Q: What does r2SCAN+rVV10 give for KAgCeBr6 [P-31c]?
A: The per-atom electron population of the occupied K(3p) states is 6.0, the occupied K 3p band center relative to the valence band maximum is -12.38 eV, the per-atom electron population of the occupied Ag(4d) states is 9.9, the occupied Ag 4d band center relative to the valence band maximum is -1.95 eV, the per-atom electron population of the occupied Ce(5d) states is 2.0 and the per-atom electron population of the occupied Ce(4f) states is 1.0.

Q: What does r2SCAN+U give for CrTaMoO6 [C2/c, no. 15]?
A: The average atomic basin volume of chromium from Bader analysis is 7.6 Å^3, the average atomic basin volume of tantalum from Bader analysis is 8.9 Å^3, the average atomic basin volume of molybdenum from Bader analysis is 10.7 Å^3 and the average atomic basin volume of oxygen from Bader analysis is 11.9 Å^3.

Task: estimate the r2SCAN meta-GGA result for ZrMnRu2 [P4/mmm, no. 123].
Answer: average QTAIM charge of Zr 1.58 e, average QTAIM charge of Mn 0.60 e and average QTAIM charge of Ru -1.09 e

Task: estimate the r2SCAN, Reuss's bound at 300 K result for NiZr(BO3)2 [R-3, no. 148].
Answer: bulk modulus (Reuss bound) at room temperature calculated with r²SCAN 160.0 GPa

Q: What does r2SCAN + SOC give for Mo2Se3S [P-6m2, no. 187] (remark: The undoped crystal's own electrons and holes change the coefficient by 10 μV/K or more up to 10¹⁹ per cm³ at 600 K and up to 10¹⁹ at 900 K, and the second set's often at heavier doping and lower temperature too. Those values, of which some even have their sign reversed, hang on the gap, and on giving electrons and holes the same relaxation time. r2SCAN usually makes a gap too narrow)?
A: The equilibrium electron-hole pair density of the undoped crystal at room temperature is 7.7e+15 per cm³, the equilibrium electron-hole pair density of the undoped crystal at 600 K is 1.1e+18 per cm³ and the equilibrium electron-hole pair density of the undoped crystal at 900 K is 8e+18 per cm³.

Task: estimate the HSE06 hybrid DFT result for C3H12F3N [Pnma, no. 62].
Answer: calculated energy band gap 9.46 eV

Q: What does PBE+D3 give for Lu2O3 [Ia-3]?
A: The elastic tensor component C33 is 233 GPa, the elastic tensor component C44 is 77.7 GPa and the elastic tensor component C66 is 77.7 GPa.

Task: estimate the r2SCAN meta-GGA result for RbTi5Se8 [C2/m].
Answer: average QTAIM charge of Rb 0.83 e, average QTAIM charge of Ti 1.59 e and average QTAIM charge of Se -1.10 e

Q: What does r2SCAN+rVV10 give for Ca2NiIr [R3m, no. 160]?
A: The bare plasma frequency ωpl is 2.83 eV, the Fermi velocity vF (rms) is 2.92 ×10⁵ m/s, the product of resistivity and mean free path is 21.6 ×10⁻¹⁶ Ω m², the ωp,min is 2.39 eV, the maximum Drude plasma frequency is 3.02 eV and the resistivity–mean free path product along the best axis is 16.7 ×10⁻¹⁶ Ω m².

Q: What does r2SCAN meta-GGA give for FeCo2B [Pnma, no. 62] (-1.2% (010) biaxial strain)?
A: The V/N is 9.4 Å³ per atom.

Task: estimate the r2SCAN meta-GGA result for barite-type BaSeO4.
Answer: shortest Se–O distance 1.64 angstrom and shortest Ba–O distance 2.70 angstrom

Task: estimate the r2SCAN+rVV10 result for zinc-blende HgSe.
Answer: modulus of rigidity (G) 12.6 GPa, Young's modulus 34.9 GPa, Poisson's ratio (μ) 0.39, calculated density 8.00 g/cm³, incompressibility K 53.4 GPa and elastic anisotropy (universal index) 1.8
In experiments on it, the shear modulus is 14.8 GPa (isotropic average of measured elastic constants), the Poisson's ratio is 0.361 (isotropic average of measured elastic constants), the density is 8.25 g/cm³ (sphalerite) and the bulk modulus is 48.3 GPa.